First-principles data

When LaKS2 (R-3m) is measured, the band gap is 3.82 eV (doped, band edge in photoluminescence excitation). A Ti dopant on a La site in LaKS₂ [R3̄m, rhombohedral] (1 of 7 replaced) was studied in DFT (r2SCAN) (remark: doubtful), where its computed largest spacing between adjacent energy levels near the Fermi level equals 1.649 eV. Experiment gives undoped V2O5 (orthorhombic layered (Pmmn)) an optical gap of 2.3 eV (single crystal, 300 K, transmission EELS). A Li dopant on a vanadium site in α-V₂O₅ [Pmmn, orthorhombic] (1 of 8 replaced) was studied in DFT (r2SCAN), where its computed largest spacing between adjacent energy levels near the Fermi level equals 1.982 eV and its computed gap between the highest occupied and lowest unoccupied levels equals 1.982 eV. Within hybrid DFT (HSE06), a neutral Se interstitial in Zn₅HgSeTe₅ [Cm, monoclinic] (cell size N_atoms = 36) is found to have a computed largest spacing between adjacent energy levels near the Fermi level of 1.743 eV and a computed gap between the highest occupied and lowest unoccupied levels of 1.743 eV. In experiments on undoped HfSrO3 (cubic perovskite, Pm-3m), the band gap is 6.1 eV. Within GW (G0W0@HSE06), a neutral Hf interstitial in HfSrO₃ [R3̄, rhombohedral] (cell size N_atoms = 30) is found to have a computed largest spacing between adjacent energy levels near the Fermi level of 3.319 eV and a computed gap between the highest occupied and lowest unoccupied levels of 0.698 eV. Within hybrid DFT (HSE06), Ge substituting for P (next to 3 B) in Al2B3P4As [R3m] (1 in 16) is found to have a computed largest spacing between adjacent energy levels near the Fermi level of 1.058 eV and a computed gap between the highest occupied and lowest unoccupied levels of 0.000 eV. Within hybrid DFT (HSE06), MgCdSe2 [Pmc21] is found to have a computed largest spacing between adjacent energy levels near the Fermi level of 2.545 eV and a computed gap between the highest occupied and lowest unoccupied levels of 2.545 eV. Mg2Cd2HgS5 [P1] was studied in RS-DDH, where its computed largest spacing between adjacent energy levels near the Fermi level equals 2.584 eV and its computed gap between the highest occupied and lowest unoccupied levels equals 2.584 eV. Within DFT (r2SCAN), Zn₃MgS₂Te₂ [P3m1, trigonal] is found to have a computed largest spacing between adjacent energy levels near the Fermi level of 0.572 eV and a computed gap between the highest occupied and lowest unoccupied levels of 0.572 eV. A P dopant on a Se site (site 3 of 3) in Ta₂Li₂Se₃S [P3m1, trigonal] (1 of 12 replaced) was studied in TASK, where its computed largest spacing between adjacent energy levels near the Fermi level equals 0.906 eV and its computed gap between the highest occupied and lowest unoccupied levels equals 0.000 eV. The neutral C vacancy in CsBC₄N₄ [C2/c, monoclinic] (cell size N_atoms = 40) was studied in DD-r2SCANH, where its computed largest spacing between adjacent energy levels near the Fermi level equals 8.945 eV, its computed gap between the highest occupied and lowest unoccupied levels equals 8.945 eV, its total magnetic moment per cell equals 2 Bohr magnetons and its highest spin moment of any atom equals 1.294 Bohr magnetons. Within DFT (r2SCAN), the neutral H vacancy in Ba₄N₂HBr [R3̄m, rhombohedral] (cell size N_atoms = 32) is found to have a computed largest spacing between adjacent energy levels near the Fermi level of 0.558 eV and a computed gap between the highest occupied and lowest unoccupied levels of 0.558 eV. ScGeSb₃Te₇ [P3m1, trigonal] was studied in hybrid DFT (HSE06), where its computed largest spacing between adjacent energy levels near the Fermi level equals 0.600 eV and its computed gap between the highest occupied and lowest unoccupied levels equals 0.600 eV.